At the HSE06 hybrid DFT level, Ga7NP6 (I-4m2) shows a unit-cell parameter a of 3.777 Å, a unit-cell parameter c of 37.05 Å, a crystal density of 4.323 g/cc and a mean NN distance of 2.293 Å. At the r2SCAN+rVV10 level, the strontium scandium bismuth sulfide Sr$_{2}$Sc$_{2}$Bi$_{2}$S (I4/mmm, #139) shows a N(E$_{F}$) including spin-orbit coupling of 0.70 per eV per atom. According to r2SCAN+U, the radium actinium manganese oxide Ra$_{4}$AcMn$_{3}$O$_{12}$ (R-3m, #166) has an average volume of radium atoms by Bader partitioning of 26.4 Å3, an average volume of manganese atoms by Bader partitioning of 6.6 Å3, an average volume of actinium atoms by Bader partitioning of 20.4 Å3 and an average volume of oxygen atoms by Bader partitioning of 13.6 Å3. At the r2SCAN meta-GGA level, the Mg-In-Sn compound Mg$_{4}$In$_{3}$Sn$_{2}$ (P-1, #2) shows a V$_{zz}$(Sn) of 9.08 ×10²¹ V/m² and a η of the EFG at Sn of 0.50. At the HISS level, the sodium thorium antimonide Na$_{2}$ThSb$_{2}$ (P-3m1, #164) (+1.5% shear, axes [1-100] and [11-20]) shows a hole conductivity effective mass (directional harmonic mean) of 0.320 m_e. According to r2SCAN meta-GGA, the sodium gadolinium mercury fluoride NaGdHgF$_{6}$ (P3, #143) has a crystal density of 7.22 g/cc, an energy above the convex hull of competing phases of -4 meV per atom and a cohesive energy of the solid of 4.38 eV per atom. According to HSE06 hybrid DFT, a Cu dopant on an Ag site (Cu$_\text{Ag}$) in AgNO$_{3}$ (R-3c, #167) (on 1 of 6 sublattice sites) has a calculated largest energy gap near the Fermi level of 2.084 eV and a calculated energy gap between occupied and unoccupied states of 2.084 eV. According to r2SCAN+U, the chromium titanium vanadium oxide CrTiVO$_{6}$ (P4$_{2}$nm, #102) has an effective mass of holes in the a–b plane of 1.8 m_e and a hole eff. mass (c direction) of 4.5 m_e. At the r2SCAN meta-GGA level, InAlO3 (Pnma) shows a one-dimensional rms displacement of In atoms at 0 K of 0.033 Å, a one-dimensional rms displacement of Al atoms at 0 K of 0.042 Å and a one-dimensional rms displacement of O atoms at 0 K of 0.051 Å. At the DFT (PBEsol) level, the (110) surface plane of ordered Sn$_{0.25}$Ge$_{0.75}$ (Imm2, #44) (slab thickness 11.9 Å, H-passivated) shows a surface electron affinity (EA) of 3.92 eV. At the r2SCAN meta-GGA level, the Y-Ni-Au compound Y$_{5}$Ni$_{2}$Au (I4/mcm, #140) shows a d(log moment)/d(log volume) of 0.92 and a hydrostatic bulk modulus of 67.2 GPa. At the r2SCAN meta-GGA level, AgZn2Al3 (Cmc21) shows a plasma energy of 5.65 eV, a Fermi velocity v$_{F}$ (rms) of 10.1 ×10⁵ m/s, a ρ$_{0λ}$ product of 16.4 ×10⁻¹⁶ Ω m², a smallest principal plasma frequency of 4.35 eV, a maximum Drude plasma frequency of 7.07 eV and a ρ$_{0λ}$ along the best axis of 11.1 ×10⁻¹⁶ Ω m². According to DFT-LDA, the silver indium aluminum fluoride AgIn$_{2}$AlF$_{6}$ (Fm-3m, #225) has an effective mass of electrons of 0.56 m_e. At the DFT (PBEsol) level, NaAg3HfO4 (P-43m) shows a lowest Γ-point phonon frequency excluding acoustic modes (imaginary reported as negative) of -55.89 cm⁻¹. According to r2SCAN meta-GGA, the thorium manganese silicide ThMn$_{2}$Si$_{2}$ (I4/mmm, #139) has a N(E$_{F}$) including spin-orbit coupling of 0.36 per eV per atom. According to r2SCAN+rVV10, the Mo (110)/CoSi (110) (FeSi structure) interface has an interfacial cleavage energy of 4.24 J/m², a W$_{ad}$ (capped at 2γ_metal) of 4.24 J/m², a Young contact angle θ$_{Y}$ of 75 degrees and an interfacial separation of 1.78 Å. According to r2SCAN+rVV10, NiP$_{2}$Se$_{7}$ (P-1, #2) has a ΔH$_{f}$ of -0.11 eV per atom. At the r2SCAN meta-GGA level, the Mg-Ag-Zn-Ga compound MgAg$_{2}$ZnGa$_{2}$ (P2$_{1}$/m, #11) shows a V$_{zz}$(Mg) of 2.05 ×10²¹ V/m², a η of the EFG at Mg of 0.06, a Mg NQCC (absolute value) of 9.89 MHz, a maximum magnesium nuclear quadrupole resonance (NQR) frequency of 2.96 MHz, a V$_{zz}$(Zn) of -3.65 ×10²¹ V/m² and a η of the EFG at Zn of 0.80. At the TM level, the (110) surface plane of hafnium molybdenum silicide HfMoSi$_{4}$ (P4/mmm, #123) (thickness t = 9.1 Å) shows a density of states N(E) averaged over approximately E$_{F}$ ± 0.2 eV of 0.527 states/eV per atom. According to DFT (PBEsol), the silver manganese lead sulfide Ag$_{2}$MnPbS$_{4}$ (I-42m, #121) (remark: without LO-TO splitting) has a top zone-centre optical mode of 355 cm⁻¹. According to r2SCAN+rVV10, alpha-CdIn$_{2}$Se$_{4}$ has a V$_{zz}$(Se) of -15.9 ×10²¹ V/m² and a η of the EFG at Se of 0.55. According to r2SCAN+rVV10 with HSE06 band edges, monoclinic TaON (11-1) on a rhombohedral KBrO$_{3}$ (11-20) substrate has a hole barrier from TaON into KBrO$_{3}$ of 1.47 eV and an electron barrier from KBrO$_{3}$ into TaON of -0.240 eV. According to r2SCAN+U, the (221) surface of LaCoB3O7 (Cmme) (ending in 2 O over B, from the bulk band edges) has a surface ionization potential (IP) of 6.05 eV. At the r2SCAN meta-GGA level, the barium gold silicide BaAu$_{6}$Si$_{2}$ (P4/mmm, #123) shows a L* value of 73, an a* of -2, a CIE b* of -6 and a chroma (C*$_{ab}$) of 7. At the r2SCAN meta-GGA level, NaNO$_{2}$ (Imm2, #44) shows a highest electromechanical coupling k² in the thickness-shear mode of 6.5 %, a maximum e$_{31}$,f of a clamped film of 0.22 C m⁻² and a maximum harvesting FOM (e$_{31}$,f)²/(ε_0ε_r) of 1.4 GPa. At the r2SCAN meta-GGA level, the titanium niobium boride TiNbB$_{2}$ (Amm2, #38) shows a real part of the dielectric function at 633 nm of 5.1 and an imaginary permittivity ε″ at 633 nm of 20. According to r2SCAN meta-GGA, the Mg-In-Bi compound MgIn$_{14}$Bi (Amm2, #38) has an average volume per atom of 26.5 A^3/atom. At the r2SCAN meta-GGA level, the Sc-Zr-Ga compound Sc$_{2}$ZrGa$_{3}$ (Cmmm, #65) shows a per-atom electron population of the occupied Ga(4p) states of 2.3 and a centroid of the occupied Ga 4p PDOS (E$_{F}$ = 0) of -2.95 eV. At the r2SCAN meta-GGA level, ordered Ta$_{0.5}$Nb$_{0.5}$P (Imm2, #44) shows a Nb–P nearest-neighbor distance of 2.53 Å and a Ta–P nearest-neighbor distance of 2.53 Å. According to HSE06 hybrid DFT, the In-Sn compound InSn$_{2}$ (Fmmm, #69) has a calculated energy band gap of 0.00 eV. According to r2SCAN with HSE06 band edges, the Mg interstitial (Mg$_\text{i}$) in t-ZrO$_{2}$ (under the most favorable growth conditions for the defect) (remark: further charges may be stable) has an energy of defect formation with the Fermi level at the gap centre of 0.10 eV. According to rVV10, the tin sulfide Sn$_{2}$S$_{3}$ (C2/m, #12) has an average volume per atom of 24.0 A^3/atom. Experiment gives Sn2S3 (Pnma) a volume of 23.34 Å³/atom (diffraction).